Simulation summary

PtDySi (Pnma); r²SCAN; resistivity temperature coefficient α at room temperature: 0.36 % per K; ρ(77 K): 6.3 μΩ·cm; ρ_wire (8 nm, 300 K, best of three axes): 34 μΩ·cm; current-weighted average electron MFP ⟨ℓ⟩ at room temperature: 5.8 nm; Drude relaxation time at room temperature: 8.2 fs; electronic thermal conductivity LσT at room temperature (Wiedemann–Franz): 21 W m-1 K-1
ZnAg2Ba4 (I4/mmm); r²SCAN; plasma frequency: 3.74 eV; root-mean-square Fermi velocity: 4.42 ×10⁵ m/s; electrical resistivity times electron MFP: 16.2 ×10⁻¹⁶ Ω m²; minimum plasma frequency: 3.65 eV; plasma frequency along the direction where it is highest: 3.91 eV; ρ0λ along the best axis: 15.0 ×10⁻¹⁶ Ω m²
Fe3SnGe2 (P6/mmm); r2SCAN+SOC; density of states within about 0.2 eV of the Fermi energy: 0.536 states/eV per atom; largest single-site spin moment (m_max): 2.371 μB; maximum absolute site-resolved orbital moment m_orb: 0.055 μB
AlB2-type chromium diboride, at 600 kelvin; r²SCAN (remark: metallic, and in good metals electrons carry most of the heat; the lattice part leaves out scattering by electrons, so may be too high); phonon thermal conductivity along the a axis: 38 W m-1 K-1; lattice thermal conductivity κl in the b direction: 38 W m-1 K-1; lattice thermal conductivity along the c axis: 31 W m-1 K-1
BiAgBaSe3 (P21/m); r2SCAN+rVV10; elastic constant C44: 20.5 GPa; elastic constant C55: 16.4 GPa; elastic constant C66: 38.9 GPa; elastic constant C15: -6.5 GPa; elastic constant C25: -1.0 GPa; elastic constant C35: -0.7 GPa
indium monochloride (InCl) (Cmcm); r2SCAN+rVV10; largest electro-optic tensor element rij: 0.00 pm/V; maximum electro-optic figure of merit n³r: 0.00 pm/V; maximum n³r/ε with ε along the applied field: 0.00 pm/V
GaZnAg3 (C2/m); r²SCAN; width of the hyperbolic frequency range: 0.00 eV; mean interband ε″ (800–2500 nm): 44
Al4GaP2As3 (I-4m2), +1.5% uniaxial deformation along [110]; GGA-PBEsol; computed band-gap energy: 1.3 eV
MgZn2BeO4 (I-42m), (110) surface, ending in O over 2 Zn, from the bulk band edges; HSE; valence band maximum below the vacuum level: 7.1 eV
Hf2YN3 (P-3m1), (10-11) face, half a plane of Y termination above N; r²SCAN; surface formation energy: 2.0 J m⁻²
Be2BaSi2O7 (Pmn21); r2SCAN+U ΔSCF, scaled to measurement; predicted lowest Ce³⁺ 4f → 5d excitation energy: 4.38 eV
Ga2Ni4ZrSc (P-6m2); r²SCAN; elastic constant C11: 244 GPa; elastic constant C12: 124 GPa; elastic constant C13: 97.1 GPa; elastic constant C33: 213 GPa; elastic constant C44: 51.7 GPa
Co3Ti2Si (P63/mmc); GGA-PBEsol; heat of formation: -0.7 eV atom⁻¹
Sn3FeCu2S8 (R-3m); r²SCAN; heat of formation: -0.5 eV atom⁻¹
delta1-molybdenum mononitride, shear strain of +1.2% between the [11-20] and [0001] directions; HSE; computed band-gap energy: 0.0 eV [measured: unstrained MoN (P63mc): band gap 0 eV (a metal, no gap)]
SnAgLa3Se7 (P63); r2SCAN+rVV10; rms atomic displacement of silver per Cartesian direction at 298 K: 0.136 Å; rms atomic displacement of lanthanum per Cartesian direction at 298 K: 0.096 Å; rms atomic displacement of tin per Cartesian direction at 298 K: 0.099 Å; rms atomic displacement of selenium per Cartesian direction at 298 K: 0.099 Å
IrBa6F (R-3); r²SCAN; saturation magnetic polarisation Js: 0.003 T
Ba2Al2Si3 (C2/m); r²SCAN; DOS at EF: 0.39 per eV per atom
AgZnSr8 (Cmmm); GGA-PBEsol; bulk modulus K: 17 GPa
Sn2Rh3Hf2 (R3m); r²SCAN; computed band gap including spin-orbit coupling: 0.00 eV
Pb7In8Sr21 (Fm-3m); r²SCAN; bulk modulus K: 30 GPa
RuPdSbTe3 (P21), (100) face; r2SCAN+rVV10; surface formation energy: 0.8 J m⁻²
ZrFeSbO6 (P312); Boltzmann equation in r2SCAN+U; wave-like tunneling fraction of the lattice thermal conductivity at room temperature from the Boltzmann transport equation with r2SCAN+U: 2.30 %; mean phonon Γ/ω at room temperature (r2SCAN+U BTE): 1.34 %
Ga4IrNiY2 (Amm2); r²SCAN; shear modulus G: 49.1 GPa; Young's modulus E: 128 GPa; Poisson's ratio (μ): 0.30; calculated density: 8.26 g/cc; inverse volume compressibility: 101 GPa; AU: 1.1
PtBa2O3 (Immm); HSE06 + SOC; undoped Seebeck coefficient at 900 K in the density-of-states scattering model: -822 μV/K
InPtPdHf (F-43m); r²SCAN; indium 5s occupation number per atom: 1.1; DOS-weighted average of E − EF over occupied In 5s states: -6.81 eV; indium 5p occupation number per atom: 2.4; DOS-weighted average of E − EF over occupied In 5p states: -3.67 eV
GaInLi2Ag4 (P4/mmm); r²SCAN; heat of formation: -0.2 eV atom⁻¹
La3SbS2 (Immm); r2SCAN+rVV10; La 5d PDOS at EF (states/eV/La atom): 0.67; La 4f PDOS at EF (states/eV/La atom): 0.15; Sb 5s PDOS at EF (states/eV/Sb atom): 0.003; Sb 5p PDOS at EF (states/eV/Sb atom): 0.12; S 3p PDOS at EF (states/eV/S atom): 0.050
Cu2MgSiS4 (Pmn21); GGA-PBEsol (remark: without LO-TO splitting); highest-frequency Γ mode without LO–TO splitting: 511 1/cm
vanadium electrode on a-HfO2; r²SCAN (remark: a learned potential made the glass); metal work function after separation from the dielectric: 3.894 eV; work per unit area to separate the interface without relaxation: 3.438 J m⁻²
zinc chromite (ZnCr2O4) (Fd-3m); revTPSS; volume: 10 Å3/atom [measured: volume 10.32 Å³/atom (298 K, diffraction)]
SnB2O3F2 (P31m), antimony-on-tin substitution (Sb(Sn)), growth conditions giving the lowest defect formation energy; r2SCAN+rVV10 with HSE06 band edges (remark: further charges may be stable); ΔHf (EF = E_VBM + Eg/2): 1.09 eV